monoclinic C₆H₁₉N₄O₇P (P2₁, monoclinic) by HSE → calculated bandgap 6.8 eV
monoclinic SnCl₂ (tin dichloride) (C2/m, monoclinic), (100)-plane biaxial strain: +2.4%, cell clamped out of plane by rVV10 → calculated bandgap 2.0 eV [expt.: unstrained SnCl2 (Pnma): band gap 3.9 eV]
monoclinic RbCa₂PuCl₈ (P2/m, monoclinic) by HSE → calculated bandgap 3.6 eV
triclinic Ra(PF₆)₂ (P1, triclinic) by HSE → calculated bandgap 9.8 eV
cubic strontium titanium oxide by r2SCANh → calculated bandgap 3.1 eV [expt.: band gap 3.25 eV (perovskite, ellipsometry)]
rhombohedral tetracesium lead hexabromide, geometry optimized at the r²SCAN+rVV10 level by B3LYP → calculated bandgap 5.1 eV [expt.: optical gap 3.6 eV (powder, 295 K, diffuse reflectance)]
orthorhombic CsInBr₃ (Imm2, orthorhombic), ε_biax = -4.5% in the (001) plane by r2SCANh → calculated bandgap 3.6 eV
hexagonal YAuO₂ (P6₃/mmc, hexagonal), ε_biax = -0.5% in the (0001) plane by HSE06@PBE → calculated bandgap 3.4 eV
CsZnScTe2Se (Cmcm) by r2SCAN+rVV10 → calculated bandgap 1.3 eV
Cs3RbPb5Po(CO3)4F4 (R3m) by HSE → calculated bandgap 2.5 eV
monoclinic C₁₈H₁₆Ge (C2/c, monoclinic) by HSE → calculated bandgap 4.4 eV
SrPbTc2O6 (R32) by HSE → calculated bandgap 2.7 eV
orthorhombic Ba₂CdThTe₅ (Cmc2₁, orthorhombic) by r2SCAN+rVV10 → calculated bandgap 1.2 eV
33R-SiC (R3m) by r²SCAN → calculated bandgap 2.4 eV [expt.: band gap 3.0 eV (33R)]
trigonal ScInAlN₃ (P3m1, trigonal), ε_biax = -1% in the (0001) plane by QSGW → calculated bandgap 3.3 eV
tetragonal YNbSe₄ (I4₁/a, tetragonal) by GW (G0W0@r2SCAN) → calculated bandgap 1.3 eV
orthorhombic MgB₄O₇ (magnesium tetraborate) (Cmcm, orthorhombic) by r2SCAN+rVV10 → calculated bandgap 7.6 eV
monoclinic TlWOCl₄ (C2/m, monoclinic) by HSE → calculated bandgap 0.7 eV
trigonal In₄N₃As (P3m1, trigonal), -3.6% uniaxial deformation along [0001], cell otherwise fixed by r²SCAN → calculated bandgap 0.0 eV
YbMn2As2 (P-3m1) by HSE → calculated bandgap 0.7 eV
monoclinic K₃Ag₂Zr₄F₂₃ (P2₁/c, monoclinic) by r²SCAN → calculated bandgap 1.3 eV
tetragonal Cd₃BeTe₄ (I4̄2m, tetragonal) by HSE → calculated bandgap 2.1 eV
triclinic C₆H₆B₂O₄F₂ (P1̄, triclinic) by r2SCAN+rVV10 → calculated bandgap 3.0 eV
orthorhombic Cd₂Hg₃S₃Se₂ (Imm2, orthorhombic), (010)-oriented surface, 6.3 Å thin film by GGA-PBEsol → calculated bandgap 0.9 eV
AgFeF5 (C2/c) by r2SCAN+U → calculated bandgap 1.2 eV
monoclinic C₄H₉PO₄Se (Pc, monoclinic) by optB88-vdW → calculated bandgap 3.6 eV
monoclinic BaGeAs₂O₈ (C2/m, monoclinic) by vdW-DF2 → calculated bandgap 2.2 eV
tetragonal TiNi₆Al (P4/mmm, tetragonal) by r²SCAN → calculated bandgap 0.0 eV
tetragonal Al₄AsS₃ (I4/mmm, tetragonal), uniaxial strain ∥ [001]: +1.2% by HSEsol → calculated bandgap 0.0 eV
orthorhombic FePb₂ (Fmmm, orthorhombic) by HISS → calculated bandgap 0.0 eV
tetragonal TlAlTe₂ (I4/mcm, tetragonal) by r2SCAN+rVV10 → calculated bandgap 0.9 eV
orthorhombic BaCaSi (Pnma, orthorhombic), (100)-oriented surface, 4.2 Å thin film by GGA-PBEsol → calculated bandgap 0.4 eV